Formula & Space group & Method & E_hull [meV/atom] & Cohesive energy (E_coh) [eV atom⁻¹] & Fermi-level density of states [per eV per atom] & Bare Sommerfeld coefficient [mJ/(mol K²)] & ρ [g/cm3] & observed \\
\hline
Ce8CN3Cl4 & No. 166 & r²SCAN & 0.0 & 5.36 & 0.72 & 27.2 & 6.54 & - \\
Al6MoTi & No. 123 & r²SCAN & 0.0 & 4.38 & 0.22 & 4.16 & 4.19 & - \\
Zn2Pd4MgLa & No. 166 & r²SCAN & 63 & 3.79 & 0.47 & 8.88 & 8.46 & - \\
chromium diboride (CrB2) & No. 166 & r²SCAN & 13 & 5.63 & 0.31 & 2.19 & 5.25 & CrB2 (P6/mmm): Sommerfeld coefficient = 12.99 mJ/(mol K²) (at a low temperature, from the heat capacity, on a single crystal), density = 5.15 g/cm³ \\